DFT (PBEsol) run on hexagonal Ge₂Bi₂Te₅, biaxial ε_∥ = -0.8%, (0001) plane finished: calculated lowest direct bandgap = 0.666 eV
revTPSS run on KLaS₂ [R3̄m], ε_[11̄00] = +1.5%, uniaxial finished: calculated lowest direct bandgap = 2.978 eV
hybrid DFT (HSE06) run on InSbSe3 [Pnma] finished: calculated lowest direct bandgap = 1.696 eV [measured: band gap = 0.92 eV (optical measurement)]
DFT-LDA run on ordered Ba₀.₅Sr₀.₅O [P6̄m2] finished: calculated lowest direct bandgap = 2.773 eV
DFT-LDA run on Zr₃S₂Se₄ [P3̄m1], biaxial ε_∥ = +1%, (0001) plane finished: calculated lowest direct bandgap = 0.655 eV
r2SCAN+rVV10 run on RbLi₂BrCl₂ [Immm], +1.6% strain along [010], no Poisson relaxation finished: calculated lowest direct bandgap = 5.581 eV
HISS run on CaMg₂P₂O₈(101̄1) [P3̄], 11.5 Å thick film finished: calculated lowest direct bandgap = 7.047 eV
optPBE-vdW run on WOBr₄ [I4] finished: calculated lowest direct bandgap = 1.091 eV
QSGW run on zinc blende MgSe, biaxially strained by +2.25% in the (111) plane, cell otherwise fixed finished: calculated lowest direct bandgap = 4.697 eV [measured: unstrained MgSe (zinc blende, F-43m): band gap = 4.05 eV (300 K)]
mBJ run on Ga₂Al₂BP₅ [R3m] finished: calculated lowest direct bandgap = 1.556 eV
r2SCANh run on Ca₂HfGeO₆ [I4/m] finished: calculated lowest direct bandgap = 5.966 eV, median optical transition energy = 10.68 eV
DFT (PBEsol) run on Mg₃Al₂SiO₈ [Cm], biaxially strained by +1% in the (010) plane, cell otherwise fixed finished: calculated lowest direct bandgap = 3.447 eV
DFT-LDA run on cinnabar-type HgTe, biaxial ε_∥ = +2%, (112̄0) plane finished: calculated lowest direct bandgap = 0.982 eV [measured: unstrained HgTe (zincblende, F-43m): band gap = 0.0 eV (298 K, zero-gap, direct)]
r2SCAN+D3(BJ)-ATM run on C₂H₂N₂O [Pnma], under 1 GPa finished: calculated lowest direct bandgap = 4.224 eV
hybrid DFT (HSE06) run on MgScInSiO₆ [R3] finished: calculated lowest direct bandgap = 5.244 eV
B1WC run on Li₂AgPO₄ [I4̄2m] finished: calculated lowest direct bandgap = 4.807 eV
r2SCANh run on Al3InP2As2 [Pmm2] finished: calculated lowest direct bandgap = 2.142 eV
M06-SX run on CaAl₂C₂ [P3̄m1] finished: calculated lowest direct bandgap = 2.925 eV
evGW0@r2SCAN run on Ca2MgS3 [Immm] finished: calculated lowest direct bandgap = 5.388 eV
hybrid DFT (HSE06) run on PbSnSTe [P21/m], (110) surface, 11.0 Å film finished: calculated lowest direct bandgap = 1.395 eV
DFT (r2SCAN) run on Sr₄Zr₃O₁₀ [I4/mmm] finished: calculated lowest direct bandgap = 4.022 eV
hybrid DFT (HSE06) run on Li₂Mg₂TlGaO₆ [C2] finished: calculated lowest direct bandgap = 3.555 eV
HSE06+D3 run on C₈H₁₀N₂O₆ [P1], under 3 GPa finished: calculated lowest direct bandgap = 3.764 eV
r2SCANh run on C12H12N2Te2 [P-1], +1.5% uniaxial strain along [001] finished: calculated lowest direct bandgap = 2.132 eV